Calculated properties

compound  space group  case  measured  functional  net magnetic moment [μB per atom]
Mn$_{6}$CN$_{2}$  P$\bar{3}$1m, trigonal  at a pressure of 15 GPa  -  GGA-PBEsol  1.0
BaGd2Se3  P-3m1  on the lattice of BaLa2Se3  -  r²SCAN  2.4
V$_{3}$NbO$_{10}$  I4/mmm, tetragonal  -  -  r2SCAN+rVV10  0.0
CaBaN$_{4}$  C2, monoclinic  -  -  r²SCAN  0.0
NpCl$_{3}$  P6$_{3}$/m, hexagonal  -  -  r2SCAN+U  1.0
cubic perovskite SrCoO3  Pm-3m  -  saturation moment per atom 0.5 μB (cubic perovskite)  r²SCAN  0.6
IrSn$_{7}$Zn$_{8}$Cu$_{8}$Ag$_{8}$Se$_{32}$  C2, monoclinic  -  -  r2SCAN+rVV10  0.0
BaCa2FeO5  Immm  -  -  HSE  0.4
Mg2HfTi2CN4  R3m  -  -  r²SCAN  0.0
Pb$_{4}$Sc$_{10}$C$_{3}$  I4/mmm, tetragonal  -  -  r²SCAN  0.0
Pd$_{6}$MnSb$_{2}$  C2/m, monoclinic  -  -  r²SCAN  0.0
TiMnCaSrO$_{6}$  Pma2, orthorhombic  -  -  r2SCAN+U  0.0